Computed values

| formula | space group | case | theory | remark | calculated band gap [eV] | expt. |
|---|---|---|---|---|---|---|
| ordered NaGaS<sub>0.5</sub>Se<sub>1.5</sub> | C2 | - | HSE | - | 3.03 | - |
| C14H12N2S4 | P-1 | at 2 GPa | vdW-DF-cx | - | 0.72 | - |
| RbNa<sub>2</sub>Bi | Fm-3m | - | HSE | - | 0.40 | - |
| CdMg3S3Se | Amm2 | - | LAK | - | 2.78 | - |
| Zn<sub>4</sub>O<sub>3</sub>S | I-42m | +1.6% strain applied along the [110] axis | HSE | - | 2.27 | - |
| Mg<sub>2</sub>NiAl | P6<sub>3</sub>/mmc | +0.75% strain applied along the [1-100] axis | PBEsol+DMFT | - | 0.00 | - |
| Mn<sub>3</sub>Sn | Pm-3m | - | r²SCAN | not the ground state | 0.00 | Mn3Sn (P63/mmc): band gap 0 eV (a metal, no gap) |
| CrCd12As23 | P1 | - | HSE | - | 0.00 | - |
| ordered PbZnSe<sub>0.5</sub>S<sub>0.5</sub>Te | Pm | - | DD-RSH-CAM+SOC | - | 1.44 | - |
| Sr<sub>3</sub>GaN<sub>3</sub> | P6<sub>3</sub>/m | - | HSE | - | 1.42 | - |
| C<sub>4</sub>H<sub>4</sub>N<sub>4</sub>O<sub>8</sub> | P-1 | - | HSE | - | 5.26 | - |
| ordered In<sub>0.6</sub>Ga<sub>0.4</sub>As | R3m | biaxially strained by +3% in the (0001) plane | HSE | - | 0.28 | - |
| sulfur trioxide (SO<sub>3</sub>) | P2<sub>1</sub>/c | sheared by +3% between the [001] and [010] axes | DD-RSH-CAM | - | 10.91 | - |
| LiRh<sub>3</sub>Sn<sub>5</sub> | Pbcm | - | r²SCAN | - | 0.00 | - |
| 3R-molybdenum ditelluride | - | biaxially strained by +1.5% in the (0001) plane | GW (G₀W₀@r²SCAN) | - | 0.97 | unstrained MoTe2 (phase not stated): band gap 1.0 eV (approximate) |
| barium orthogermanate (Ba<sub>2</sub>GeO<sub>4</sub>) | Pnma | - | HSE | - | 4.55 | - |
| La3CuSnS7 | P63 | - | GW (G₀W₀@r²SCAN) | - | 2.97 | - |
| LiSc<sub>3</sub>Cl<sub>8</sub> | R-3m | - | r²SCAN+rVV10 | - | 0.00 | - |
| MgCdGeTe<sub>4</sub> | I-4 | - | HSE | - | 1.51 | - |
| CaAu<sub>2</sub>Al | Cmcm | - | GGA-PBEsol | - | 0.00 | - |
| TlPbYCl<sub>6</sub> | P-31c | - | HSE | - | 4.98 | - |
| LuGaO3 | P63cm | - | GW (G₀W₀@r²SCAN) | - | 5.25 | - |
| Ra<sub>2</sub>ZnPuO<sub>6</sub> | Immm | - | r²SCAN+U | - | 1.35 | - |
| zinc cyanamide (ZnCN<sub>2</sub>) | I-4m2 | - | r²SCAN+rVV10 | - | 3.17 | ZnCN2 (I-42d): band gap 4.32 eV (indirect gap) |